Computed values

compound & space group & system & experiment & theory & remark & result \\
\hline
CrN & P6_3/mmc & - & CrN (Pnma): bulk modulus = 262 GPa (powder, 295 K, synchrotron XRD in a diamond-anvil cell) & DFT-r2SCAN & - & bulk modulus B_0 255 GPa \\
Cs2BaHf2O6 & I4/mmm & - & - & DFT-r2SCAN & - & bulk modulus B_0 60 GPa \\
PtCu2Zn(111) surface & P4/mmm & - & - & DFT-r2SCAN & - & specific surface energy 1.5 J/m^2 \\
Ir2PdZn8 & Cmmm & - & - & DFT-r2SCAN & - & Fermi-level DOS including spin-orbit effects 0.39 per eV per atom \\
Ga5Al2As7 & Imm2 & neutral point defect Va_Al, 28-atom cell, from the pure elements & - & DFT-r2SCAN & - & ΔE_f 4.2 eV \\
NbZn2Si & P4/mmm & - & - & SevenNet-l3i5 (machine-learned potential) & doubtful: it relaxed to a cell whose proportions differ from the given one's by over 8% & lowest optical-branch frequency at the BZ center (negative for an imaginary mode) 137.8 1/cm \\
Ti3AlC2 & P6_3/mmc & - & - & DFT-r2SCAN & - & reflection dip wavelength λ_dip 540 nm; reflectivity at the dip 45 % \\
Ca2In5Ga & I4/mmm & - & - & DFT-r2SCAN & - & reflectance at 450 nm 83 %; reflectance at 550 nm 83 %; reflectance at 633 nm 84 %; reflectance at 650 nm 84 % \\
NaWF6 & C2/m & - & - & r2SCAN+U & - & average QTAIM atomic volume of Na 8.2 Å³; average QTAIM atomic volume of W 9.5 Å³; average QTAIM atomic volume of F 17.1 Å³ \\
MnPtGa & P-62m & - & - & DFT-r2SCAN & - & (ρλ)_max (worst transport axis) 18.5 ×10⁻¹⁶ Ω m²; degree of transport spin polarisation 65 % \\
CuNb4Te2Se6 & C2/m & - & - & r2SCAN+rVV10 & - & sliding energy barrier 2.79 meV/Å^2; sliding barrier ΔE_slide (larger value if there are two inequivalent gaps) 2.79 meV/Å^2 \\
NaHg4SbTe3 & P-43m & - & - & DFT-r2SCAN & - & atomic volume 33 Å3/atom \\